Crystal	Space group	System	Functional	Result	lab value
trigonal ordered Mg0.5Zn0.5O	P3m1, no. 156	[11-20] axis strained uniaxially by -1.5%	HSE	calculated smallest valence-to-conduction band gap at the same k-point 3.489 eV	Mg0.5Zn0.5O (alloy, P63mc): band gap 4.5 eV (film)
tetragonal AlN	P42/mnm, no. 136	-	HSE	calculated smallest valence-to-conduction band gap at the same k-point 5.215 eV	AlN (F-43m): smallest direct gap 5.93 eV (film, spectroscopic ellipsometry)
gamma-TaNO	-	shear strain of +0.75% between the [100] and [010] directions	revTPSS	calculated smallest valence-to-conduction band gap at the same k-point 2.494 eV	unstrained TaNO (C2/m): smallest direct gap 2.59 eV (powder, optical)
Ba2Sr2Se3Te	Pmmm	+2% biaxial strain in the (001) plane	HSE	calculated smallest valence-to-conduction band gap at the same k-point 2.711 eV; total energy per atom referenced to zero strain 6.373 meV atom⁻¹; direction-averaged in-plane stress σ_ip (positive for tension) 1.412 GPa	-
ZrS2	P63mc	+1% biaxial strain in the (0001) plane	SCAN+rVV10	calculated smallest valence-to-conduction band gap at the same k-point 1.785 eV	-
orthorhombic SbPOCl8	Pnma, no. 62	1.5 GPa	HSE06+D3(BJ)	calculated smallest valence-to-conduction band gap at the same k-point 3.374 eV	-
α-Mg2C3	-	(001) facet, 5.6 Å slab	HISS	calculated smallest valence-to-conduction band gap at the same k-point 1.652 eV	-
orthorhombic CH3Cl3Sn	Pnma, no. 62	-	HSE06+D3(BJ)	calculated smallest valence-to-conduction band gap at the same k-point 5.160 eV	-
hexagonal MgNaAs	P-6m2, no. 187	-	SCAN	calculated smallest valence-to-conduction band gap at the same k-point 1.006 eV	-
orthorhombic InKS2	Pna21, no. 33	biaxially strained by +1% in the (100) plane	revPBE0	calculated smallest valence-to-conduction band gap at the same k-point 3.850 eV	-
MgCdZn4S6	P3m1	-	HSE	calculated smallest valence-to-conduction band gap at the same k-point 2.864 eV	-
hexagonal SrHOBr	P63mc, no. 186	-	MS-PBEl	calculated smallest valence-to-conduction band gap at the same k-point 5.295 eV	-
rhombohedral ordered Cd0.625Hg0.375Se0.75Te0.25	R3m, no. 160	+1.5% uniaxial deformation along [1-100], cell otherwise fixed	HISS	calculated smallest valence-to-conduction band gap at the same k-point 0.506 eV; total energy per atom referenced to zero strain 1.678 meV atom⁻¹; σ (uniaxial, tension positive) 1.183 GPa	-
LiLuC2O6	R-3	-	GGA-PBEsol	calculated smallest valence-to-conduction band gap at the same k-point 4.965 eV	-
beta-CdAg2I4	I-42m, no. 121	(101) facet, 5.7 Å slab	HSE	calculated smallest valence-to-conduction band gap at the same k-point 3.630 eV	-
tetragonal NaBrF	I4/mmm, no. 139	in the NaClF lattice	SCAN	calculated smallest valence-to-conduction band gap at the same k-point 1.323 eV	-
monoclinic C28H16S2	P21/c, no. 14	1.5 GPa	HISS	calculated smallest valence-to-conduction band gap at the same k-point 2.963 eV	-
C18H10S4	P-1	at 6 GPa	DD-RSH-CAM	calculated smallest valence-to-conduction band gap at the same k-point 1.295 eV	-
monoclinic Nb2LuLaO8	Cm, no. 8	-	HISS	calculated smallest valence-to-conduction band gap at the same k-point 5.305 eV	-
orthorhombic InNaTe	Cmcm, no. 63	-	HSE	calculated smallest valence-to-conduction band gap at the same k-point 0.468 eV	-
tetragonal HgCuAgSiS4	I-4, no. 82	-	GGA-PBEsol	calculated smallest valence-to-conduction band gap at the same k-point 0.390 eV	-
rhombohedral ordered Cd0.4Mg0.6S0.6Se0.4	R3m, no. 160	-	GGA-PBEsol	calculated smallest valence-to-conduction band gap at the same k-point 1.452 eV	-
Be3Zn2SeTe4	R3m	-1.5% uniaxial strain along [11-20]	HSE	calculated smallest valence-to-conduction band gap at the same k-point 2.122 eV	-
orthorhombic LiScBaSSe2	Cmcm, no. 63	biaxially strained by +2% in the (100) plane	evGW0@r2SCAN	calculated smallest valence-to-conduction band gap at the same k-point 3.208 eV	-